Calculations on Mn3Co2Ni7 in Pmmm, No. 47 (at 4 GPa) with MACE-MPA-0 (machine-learned potential) yield a volume of 11 Å³/atom. With DFT-HSE06, we obtain for CaTi(BO3)2 in R-3, No. 148 a volume of 10 Å³/atom. With DFT-PBEsol, we obtain for lonsdaleite (carbon) in P63/mmc, No. 194 a volume of 6 Å³/atom. In the lab, C (P63/mmc) shows a volume of 5.56 Å³/atom (diffraction). Calculations on scandium oxyorthosilicate in Cmc21, No. 36 with DFT-HSE06 yield a volume of 11 Å³/atom. Calculations on Lu2BiSbO6 in R3 (-0.5% biaxial strain in the (0001) plane) with DFT-r2SCAN yield a volume of 17 Å³/atom. Calculations on Na2HgTe in Fm-3m, No. 225 with r2SCAN+rVV10 yield a volume of 27 Å³/atom. Calculations on Er2Ti3Si4 in P41212, No. 92 with DFT-r2SCAN yield a volume of 18 Å³/atom. In experiments on it, the volume is 17.21 Å³/atom (diffraction). With DFT-PBEsol, we obtain for Zr3GeO8 in I-42m, No. 121 (uniaxially strained by -1.6% along [001]) a volume of 11 Å³/atom. As measured, unstrained Zr3GeO8 (I-42m) has a volume of 10.91 Å³/atom (diffraction). With r2SCAN+rVV10, we obtain for Li3HoEr2Te6 in C2/m a volume of 28 Å³/atom. With DFT (LDA), we obtain for ordered In0.8Ga0.2Sb in Imm2, No. 44 a volume of 33 Å³/atom. With r2SCAN+rVV10, we obtain for Ce4Te3S4 in C2/m, No. 12 a volume of 31 Å³/atom. Calculations on ordered In0.25Ga0.5Al0.25P in P3m1, No. 156 with PET-MAD-S 1.6 (machine-learned potential) yield a volume of 22 Å³/atom.